Simulation summary

* AuCu3-type LuGa$_{3}$: DFT (r2SCAN) (remark: metallic, and in good metals electrons carry most of the heat) Wiedemann–Franz electronic thermal conductivity at 300 K 58 W m-1 K-1, Pugh's ratio B/G 1.91, P-wave velocity V$_{P}$ 3.85 km/s, transverse wave speed c$_{T}$ 2.14 km/s, mean acoustic wave velocity 2.38 km/s, θ$_{D}$ 270 K, minimum lattice thermal conductivity κ$_{min}$ 0.66 W m-1 K-1; vs lab value: Debye temperature 232 K (cubic AuCu3-type, single crystal, calorimetric, specific heat)
* tetragonal BaIrGe$_{3}$ [I4mm, no. 107]: DFT (r2SCAN) (remark: metallic, and in good metals electrons carry most of the heat) Wiedemann–Franz electronic thermal conductivity at 300 K 25 W m-1 K-1, Pugh's ratio B/G 1.87, P-wave velocity V$_{P}$ 4.25 km/s, transverse wave speed c$_{T}$ 2.37 km/s, mean acoustic wave velocity 2.64 km/s, θ$_{D}$ 284 K, minimum lattice thermal conductivity κ$_{min}$ 0.65 W m-1 K-1
* orthorhombic Sc$_{3}$InB$_{4}$ [Pmmm, no. 47]: DFT (r2SCAN) (remark: metallic, and in good metals electrons carry most of the heat) Wiedemann–Franz electronic thermal conductivity at 300 K 37 W m-1 K-1, Pugh's ratio B/G 1.17, P-wave velocity V$_{P}$ 7.74 km/s, transverse wave speed c$_{T}$ 4.89 km/s, mean acoustic wave velocity 5.38 km/s, θ$_{D}$ 684 K, minimum lattice thermal conductivity κ$_{min}$ 1.8 W m-1 K-1
* trigonal Ti$_{6}$O [P$\bar{3}$1m, no. 162], absolute temperature 300 K: DFT (r2SCAN) (remark: metallic, and in good metals electrons carry most of the heat; the lattice part leaves out scattering by electrons, so may be too high) Wiedemann–Franz electronic thermal conductivity at 300 K 11 W m-1 K-1, phonon thermal conductivity 15 W m-1 K-1, monoisotopic lattice thermal conductivity 16 W m-1 K-1, phonon thermal conductivity κ$_{ph}$ in grains of size 100 nm 11 W m-1 K-1, lattice thermal diffusivity (D$_{lat}$) 6.3 mm²/s, volumetric heat capacity at constant volume 2.38 MJ/(m³ K), C$_{v}$-weighted anharmonic phonon linewidth as % of frequency 0.62; vs lab value: Ti6O (phase not stated): thermal conductivity 4.39 W/(m K) (300 to 1100 K)
* monoclinic Cr$_{2}$TiTe$_{4}$ [C2/m, no. 12]: r²SCAN+rVV10 (remark: metallic, and in good metals electrons carry most of the heat) electronic contribution to the thermal conductivity (WF law, PBEsol, 300 K) 7.3 W m-1 K-1, Pugh's ratio B/G 1.62, P-wave velocity V$_{P}$ 4.11 km/s, transverse wave speed c$_{T}$ 2.39 km/s, mean acoustic wave velocity 2.66 km/s, θ$_{D}$ 271 K, minimum lattice thermal conductivity κ$_{min}$ 0.58 W m-1 K-1
* Y2IrAl4Ge2 [I4/mmm]: DFT (r2SCAN) (remark: metallic, and in good metals electrons carry most of the heat) Wiedemann–Franz electronic thermal conductivity at 300 K 27 W m-1 K-1, Pugh's ratio B/G 1.52, P-wave velocity V$_{P}$ 5.64 km/s, transverse wave speed c$_{T}$ 3.34 km/s, mean acoustic wave velocity 3.70 km/s, θ$_{D}$ 411 K, minimum lattice thermal conductivity κ$_{min}$ 0.96 W m-1 K-1
* orthorhombic ZrVIr [Imma, no. 74]: DFT (r2SCAN) (remark: metallic, and in good metals electrons carry most of the heat) Wiedemann–Franz electronic thermal conductivity at 300 K 24 W m-1 K-1, Pugh's ratio B/G 2.62, P-wave velocity V$_{P}$ 5.39 km/s, transverse wave speed c$_{T}$ 2.71 km/s, mean acoustic wave velocity 3.04 km/s, θ$_{D}$ 356 K, minimum lattice thermal conductivity κ$_{min}$ 0.93 W m-1 K-1
* cubic LuNi$_{4}$Sn [F$\bar{4}$3m, no. 216]: DFT (r2SCAN) (remark: metallic, and in good metals electrons carry most of the heat) Wiedemann–Franz electronic thermal conductivity at 300 K 18 W m-1 K-1, Pugh's ratio B/G 2.70, P-wave velocity V$_{P}$ 4.74 km/s, transverse wave speed c$_{T}$ 2.36 km/s, mean acoustic wave velocity 2.65 km/s, θ$_{D}$ 328 K, minimum lattice thermal conductivity κ$_{min}$ 0.91 W m-1 K-1
* tetragonal NdRhSi$_{3}$ [I4mm, no. 107]: DFT (r2SCAN) (remark: metallic, and in good metals electrons carry most of the heat) Wiedemann–Franz electronic thermal conductivity at 300 K 25 W m-1 K-1, Pugh's ratio B/G 1.98, P-wave velocity V$_{P}$ 5.80 km/s, transverse wave speed c$_{T}$ 3.19 km/s, mean acoustic wave velocity 3.55 km/s, θ$_{D}$ 407 K, minimum lattice thermal conductivity κ$_{min}$ 1.0 W m-1 K-1
* orthorhombic La$_{3}$Ru [Pnma, no. 62]: DFT (r2SCAN) (remark: metallic, and in good metals electrons carry most of the heat) Wiedemann–Franz electronic thermal conductivity at 300 K 1.9 W m-1 K-1, Pugh's ratio B/G 2.88, P-wave velocity V$_{P}$ 2.82 km/s, transverse wave speed c$_{T}$ 1.38 km/s, mean acoustic wave velocity 1.55 km/s, θ$_{D}$ 146 K, minimum lattice thermal conductivity κ$_{min}$ 0.31 W m-1 K-1
* hexagonal WNiP$_{2}$ [P6$_{3}$/mmc, no. 194]: DFT (r2SCAN) (remark: metallic, and in good metals electrons carry most of the heat) Wiedemann–Franz electronic thermal conductivity at 300 K 32 W m-1 K-1, Pugh's ratio B/G 1.69, P-wave velocity V$_{P}$ 6.25 km/s, transverse wave speed c$_{T}$ 3.60 km/s, mean acoustic wave velocity 3.99 km/s, θ$_{D}$ 500 K, minimum lattice thermal conductivity κ$_{min}$ 1.3 W m-1 K-1
* niobium tin carbide MAX phase [P6$_{3}$/mmc, no. 194]: DFT (r2SCAN) (remark: metallic, and in good metals electrons carry most of the heat) Wiedemann–Franz electronic thermal conductivity at 300 K 42 W m-1 K-1, Pugh's ratio B/G 2.04, P-wave velocity V$_{P}$ 5.85 km/s, transverse wave speed c$_{T}$ 3.18 km/s, mean acoustic wave velocity 3.55 km/s, θ$_{D}$ 420 K, minimum lattice thermal conductivity κ$_{min}$ 1.1 W m-1 K-1; vs lab value: Debye temperature 324 K (calorimetric, heat capacity at 4-15 K)